rhombohedral Co6 Ge1 In3 Rh2 Ti4 [R-3m], double counting: fixed, bands: r2scan, kelvin: 600 / r2SCAN+DMFT at 600 K with a fixed double counting, paramagnetic / paramagnet's gap by DMFT 0.0 eV
Chevrel-phase NaMo6Se8(10-11) surface / learned potential, on a structure that it relaxed and DFT didn't / adsorption energy of H by a learned potential, on a structure that it relaxed and DFT didn't 0.11 eV / adsorption energy of OH by a learned potential, on a structure that it relaxed and DFT didn't -0.017 eV / adsorption energy of H less that of OH by a learned potential, on a structure that it relaxed and DFT didn't 0.13 eV
triclinic H1 Na1 S4 [P-1] / r2SCAN+rVV10 / electron density of states mass 5.3 m_e / effective density of conduction states at 300 K 3e+20 per cm³ / distance to the next conduction band 0.90 eV / hole mass 1.7 m_e / hole density of states mass 2.0 m_e / effective density of valence states at 300 K 6.8e+19 per cm³
tetragonal O3 W1 [P4/nmm] / Meep, on r2SCAN with the gap of HSE06 / wire-grid extinction ratio at 365 nm 6.9 dB / wire-grid transmittance at 365 nm 83 %
orthorhombic Si3 Ti2 [Fmmm], neutral Si vacancy (V(Si)) (site 1 of 2), 30-atom host supercell / HSE06 hybrid DFT / density of states within about 0.4 eV of the Fermi level 0.385 states/eV per atom
cubic Mg1 Mo5 Se8 [F-43m] / HSE06 hybrid DFT / calculated band gap 0.8 eV
monoclinic Au1 Cu1 Mg2 Sb2 [Pm] / r2SCAN meta-GGA / electrons per atom (filled shells, Cu 3d) 9.8 / band centre from the Fermi level (filled shells, Cu 3d) -4.08 eV / electrons per atom (filled shells, Au 5d) 9.7 / band centre from the Fermi level (filled shells, Au 5d) -6.09 eV / electrons per atom (filled shells, Sb 5s) 1.8 / band centre from the Fermi level (filled shells, Sb 5s) -10.31 eV
tetragonal As1 Pd5 Zn1 [P4/mmm] / MACE-MPA-0 (machine-learned potential) / volume 16 Å³ per atom
monoclinic Nd1 S2 [P21/c] / r2SCAN+rVV10 / volume 22 Å³ per atom [lab value: Nd1 S2 (P4/nmm): volume = 21.65 Å³/atom (diffraction)]
La2PtSn2 [C2/m] / r2SCAN meta-GGA / plasma frequency 2.13 eV / rms Fermi velocity 2.66 ×10⁵ m/s / resistivity times mean free path 33.1 ×10⁻¹⁶ Ω m² / lowest plasma frequency 1.72 eV / highest plasma frequency 2.39 eV / resistivity times mean free path along best axis 28.9 ×10⁻¹⁶ Ω m²
tetragonal Hf1 Si2 Zr2(110) surface [P4/mbm], terminated by half a layer of Hf, with Zr beneath / r2SCAN meta-GGA / tensile surface stress averaged over directions 1.2 N/m
hexagonal Hf5 O6 Zr1 [P-6], strained +3% in shear between [1-100] and [0001] / N12 / density of states within about 0.4 eV of the Fermi level 0.057 states/eV per atom / energy relative to the unstrained cell 5.079 meV/atom / shear stress 4.475 GPa
triclinic Br5 Ca1 Cl1 Li2 Mg1 [P1] / DFT (PBEsol) / hole mass (harmonic mean over directions) 1.152 m_e / shear modulus (Hill average) 13.44 GPa / Young's modulus (Hill average) 34.79 GPa / highest zone-centre vibration of the computed cell 296.3 cm⁻¹ / energy of mixing from Li2CaMgCl6 and Li2CaMgBr6 in the R3 structure 0.865 meV/atom / Poisson's ratio (Hill average) 0.294
hexagonal Ca1 Pt1 Zn1 [P-62m] / r2SCAN meta-GGA / field gradient Vzz (Ca) -1.45 ×10²¹ V/m² / field gradient's asymmetry (Ca) 0.06 / quadrupole coupling size (Ca) 1.43 MHz / highest NQR line (Ca) 0.306 MHz / field gradient Vzz (Zn) 2.01 ×10²¹ V/m² / field gradient's asymmetry (Zn) 0.89
trigonal Al1 O6 Ta1 Ti1 [P-31c] / r2SCAN meta-GGA / energy above hull 52 meV/atom / cohesive energy 6.89 eV/atom / density 6.46 g/cm³ / formation energy with spin-orbit coupling -3.194 eV/atom
monoclinic C7H6CuIN4 [C2] / HSE06 hybrid DFT / calculated band gap 2.9 eV
hexagonal F1 Se1 U1 [P-6m2] / r2SCAN meta-GGA / net moment 1.0 μB per atom
orthorhombic Mo1 Rh1 V6 [Cmmm] / LDA (VWN) / calculated band gap 0.0 eV
monoclinic C8H14N2O9Sr(110) surface [C2/c], terminated by half a layer of O, with HN beneath, from the bulk band edges / HSE06 hybrid DFT / surface electron affinity 1.4 eV
triclinic C9H14N3O10S3Sm [P-1] / r2SCAN+rVV10 / electron mass (at 20° from a) 9.2 m_e / electron mass (at 24° from [110]) 11 m_e / electron mass (at 11° from the normal to the ab plane) 22 m_e
monoclinic Au8 In1 Sn2 [C2/m], (001) biaxial strain, ε = -0.75% / HISS / calculated band gap 0.0 eV
LiSrAlF6 (LiSAF) / r2SCAN+D3 / lattice constant a 5.041 Å / lattice constant c 10.253 Å [lab value: a = 5.084, c = 10.21 Å (LiCaAlF6 type)]
Fe2Zn [Cmcm] / r2SCAN meta-GGA / field gradient Vzz (Zn) -1.81 ×10²¹ V/m² / field gradient's asymmetry (Zn) 0.11 / quadrupole coupling size (Zn) 5.34 MHz / highest NQR line (Zn) 1.60 MHz
spinel Sn3N4 [Fd-3m] / HSE06 hybrid DFT / density 7.511 g/cm³ / mean distance to the nearest neighbour 2.111 Å / lattice constant a 9.000 Å / mean distance from Sn to its 4 nearest neighbours 2.144 Å [lab value: density = 7.42 g/cm³ (γ, spinel), a = 9.037 Å (γ, spinel)]
tetragonal Cu2 La4 O1 [I4/mmm] / Meep, on r2SCAN / wire-grid extinction ratio at 193 nm 11.7 dB / wire-grid transmittance at 193 nm 24 %
HgZn4S5 [I-4], (130) surface / r2SCAN meta-GGA / surface energy 0.6 J/m²
monoclinic Ir1 Lu1 O6 Sr2 [P21/c] / r2SCAN meta-GGA / elastic constant (C44) 62.2 GPa / elastic constant (C55) 57.3 GPa / elastic constant (C66) 85.9 GPa / elastic constant (C15) -4.6 GPa / elastic constant (C25) -2.4 GPa / elastic constant (C35) 5.6 GPa
Tl3ReClF6 [P4/mbm] / r2SCAN meta-GGA / field gradient Vzz (Re) 3.86 ×10²¹ V/m² / field gradient's asymmetry (Re) 0.17 / quadrupole coupling size (Re) 181 MHz / highest NQR line (Re) 54.0 MHz / field gradient Vzz (Cl) 0.96 ×10²¹ V/m² / field gradient's asymmetry (Cl) 0.00
SrHf0.625Zr0.375O3 [I4/mcm], random alloy / r2SCAN meta-GGA (remark: The cell didn't keep the structure that is given, since the atoms of one kind of site moved 0.35 Å together, so its values are those of a distorted form) / energy of formation -3.6 eV per atom
tetragonal N1 Pt1 Ta1 Ti2 [P4/mmm] / r2SCAN meta-GGA / log moment slope with log volume 2.62 / hydrostatic bulk modulus 234 GPa
tetragonal Au4 In1 Si3 Sr2 [P-4m2], neutral Si vacancy (V(Si)) (4-fold site), 30-atom host supercell / DFT (PBEsol) / density of states within about 0.4 eV of the Fermi level 0.443 states/eV per atom
rhombohedral Cs2 Fe1 O6 Se2 [R-3m] / B3LYP / volume 19 Å³ per atom